First-principles data

Calculations on Cs2RbGdF6 (Fm-3m) with r2SCAN yield a magnetic moment per atom of 0.70 μB/atom.
With r2SCAN+U, we obtain for Ni2MnF6 (P-31m) a magnetic moment per atom of 0.11 μB/atom.
Calculations on Cu3Co3Te2O12 (I213) with r2SCAN+U yield a magnetic moment per atom of 0.15 μB/atom.
Calculations on Pt4NiCu5 (P4/mmm) with LDA yield a magnetic moment per atom of 0.04 μB/atom.
Calculations on AuSb2H4F16 (P-1) with r2SCAN+rVV10 yield a magnetic moment per atom of 0.04 μB/atom.
Calculations on CsKMnF4 (I4mm) with r2SCAN+U yield a magnetic moment per atom of 0.00 μB/atom.
Calculations on Ru2W3CN4 (P3m1) with HSE06 yield a magnetic moment per atom of 0.15 μB/atom.
Calculations on AgCuPuO5 (C2/c) with r2SCAN+U yield a magnetic moment per atom of 0.00 μB/atom.
With r2SCAN, we obtain for Hg2CuTi-type Mn2CoGe (-1.5% biaxial strain in the (001) plane) (remark: doubtful: the run may have ended in a false, metastable or unconverged electronic or spin state) a magnetic moment per atom of 2.22 μB/atom. In the lab, unstrained Mn2CoGe (F-43m) shows a saturation moment per atom of 0.7475 μB (polycrystal, 5 K, SQUID).
Calculations on β-MnS with LDA yield a magnetic moment per atom of 0.10 μB/atom.
Calculations on Cu2MoO3 (Pm) with r2SCAN yield a magnetic moment per atom of 0.00 μB/atom.
With r2SCAN+rVV10, we obtain for WMo2O8 (Cmmm) (remark: the magnetic order is undecided) a magnetic moment per atom of 0.06 μB/atom.
Calculations on Cu4MnTe3Se (Cm) with SOGGA11 yield a magnetic moment per atom of 0.34 μB/atom.
With r2SCAN, we obtain for Ti2Fe5SiB2 (P4/mbm) a magnetic moment per atom of 0.00 μB/atom.
Calculations on Co3Ge2 (P-6m2) with r2SCAN yield a magnetic moment per atom of 0.00 μB/atom.
Calculations on MgFe3C (Pm-3m) with mBEEF yield a magnetic moment per atom of 1.35 μB/atom.